DFT results

According to r2SCAN with HSE06 band edges, Ti on Ta's site in Ta9VO25 (I-4) (site 8g at 0.12 0.68 1.0) has a number of unpaired electrons in the +2 charge state of 1, a number of unpaired electrons in the +1 charge state of 0.00 and a number of unpaired electrons in the -1 charge state of 0.00.

According to PET-OMAD-S (machine-learned potential), InAl3Bi4 (Cm, No. 8) (on the lattice of InAl3Sb4) has a wavenumber of the lowest-lying optical phonon at the Brillouin zone centre (negative if imaginary) of 16.16 1/cm.

At the DFT-HSE06 level, FeSc2TiO6 (P1) shows an electronic dielectric constant of 4.65, an index of refraction (n) of 2.16, a linear birefringence of 0.053, a reflectivity below the band gap of 0.134 and an αe of 14.6 Å³ per formula unit.

At the DFT-HSE06 level, the BaAuNiSn2 (100) surface (P4/nmm, No. 129) (4.7 Å film) shows a computed band gap of 0.0 eV.

At the DFT-HSE06 level, BaSr11Al4O16F4 (P422, No. 89) shows an electronic dielectric constant of 3.12, an index of refraction (n) of 1.77, a linear birefringence of 0.009, a reflectivity below the band gap of 0.077 and an αe of 51.0 Å³ per formula unit.

At the DFT-r2SCAN level, CaScIrO6 (P-31c, No. 163) shows a K/μ of 2.16, a longitudinal sound velocity vL of 5.59 km s⁻¹, a S-wave velocity VS of 2.99 km s⁻¹, an average sound velocity of 3.34 km s⁻¹, a Debye temperature θD of 422 K and a minimum lattice thermal conductivity of 1.2 W/m·K.

According to r2SCAN with spin–orbit coupling, La2Co2Te (P63/mmc) has a spin magnetization of 0.20 T.

According to r2SCAN+rVV10 with HSE06 band edges, a missing Hg atom (VHg) in CsLiHgS2 (Cmme, No. 67) (in the growth that favours it most) has a midgap formation energy of 0.41 eV.

At the r2SCAN with HSE06's shift level, amorphous Al49Ta30Hf21 oxide (remark: a learned potential made the glass) shows a computed optical band gap Eg from the Tauc plot of 4.934 eV and an optical constant n at 633 nm of 1.917.

At the DFT-r2SCAN level, rhombohedral Al4C3 (R-3m) (+1% biaxial strain in the (10-10) plane) (remark: without LO-TO splitting) shows a maximum zone-center phonon frequency (no LO-TO splitting) of 860 1/cm. Experiment gives Al4C3 (R-3m) a highest zone-centre phonon of 864 cm⁻¹ (the highest of six Raman-active modes, at room temperature, by Raman spectroscopy, on a powder).

According to r2SCAN+rVV10, CsNaTiS3 (C2/c, No. 15) has an electric field gradient (EFG) Vzz at cesium nuclei of 6.74 ×10²¹ V/m², an asymmetry parameter of the electric field gradient at Cs of 0.46, an absolute value of the nuclear quadrupole coupling constant of cesium of 0.559 MHz, a highest pure quadrupole resonance frequency of cesium of 0.117 MHz, an electric field gradient (EFG) Vzz at sodium nuclei of -0.31 ×10²¹ V/m² and an asymmetry parameter of the electric field gradient at Na of 0.66.

At the r2SCAN+rVV10 level, MgO (100) [Fm-3m] deposited on AgGaS2 (101) [I-42d] shows an ideal work of separation (W_sep) of 0.638 J/m², a closest atomic contact across the interface of 1.98 Å and an interface dipole of -2.37 eV.

At the r2SCAN+rVV10 level, R-3m NaScO2(0001) on P63/mmc MoS2(0001) shows an ideal work of separation (W_sep) of 0.419 J/m², a closest atomic contact across the interface of 2.98 Å and an interface dipole of -2.34 eV.

At the DFT-r2SCAN level, RbGeSbBr6 (P312, No. 149) (-1% uniaxial strain along [0001]) shows a wavenumber of the lowest-lying optical phonon at the Brillouin zone centre (negative if imaginary) of -62.95 1/cm, a direction-averaged optical dielectric constant of 3.823 and a polarization-averaged long-wavelength refractive index of 1.955.

At the DFT-r2SCAN level, Rh2GeAs (Pmc21, No. 26) shows an ε1 at 633 nm of 14 and an ε″(633 nm) of 22.

At the DFT-HSE06 level, a missing O atom (VO) in glassy Si4N2O5 (remark: this method missed its lab check in oxides; a learned potential made the glass; HSE06 spreads holes too much in silica; only 2 of 6 sites gave a value) shows a standard deviation of the site distribution of vertical levels for the 0 to +1 transition, referenced to the valence band top of 0.38 eV.

According to r2SCAN+rVV10, Zn2GeTe4 (I-42m, No. 121) has an electron band mass of 0.48 m_e.

At the rev-vdW-DF2 level, Ti4PdPt3Ge4 (P-43m, No. 215) shows a TiPtGe–TiPdGe mixing energy (F-43m endmembers as reference) of 0.823 meV atom⁻¹.

According to r2SCAN+U, MgCoMnO4 (P2/m) has a ΔE to next VB (same spin) of 0.00 eV.

According to r2SCAN+rVV10, NbGa3 (001) [I4/mmm] deposited on KPrS2 (10-14) [R-3m] has a closest atomic contact across the interface of 2.80 Å and an interface dipole of 1.22 eV.

According to DFT-r2SCAN, YPS (Pnma, No. 62) has an electron band mass of 0.32 m_e.

According to DFT-r2SCAN, Fr3Hg2F9 (P-3m1, No. 164) has a me* (DOS) of 2.6 m_e, an effective density of states in the conduction band at room temperature of 1.1e+20 cm^-3, an E(next same-spin CB) − E(lowest CB) of 0.14 eV, a hole effective mass of 3.3 m_e, a valence-band density-of-states effective mass of 4.4 m_e and an effective density of states for holes at room temperature of 2.3e+20 cm^-3.

At the DFT-HSE06 level, the Ga-vacancy pair (GaGe–VO) in tetragonal GeO2 (remark: shallow levels aren't counted) shows a highest stable charge state of 1 e and a lowest stable charge state q_min of -1 e.

At the DFT-HSE06 level, a neutral Mo vacancy (site 3 of 5) in Mo12PtGe3 (Pmmm) (32-atom cell, from the pure elements) (remark: doubtful: it includes the strain energy of another functional's geometry) shows a formation energy of 3.1 eV.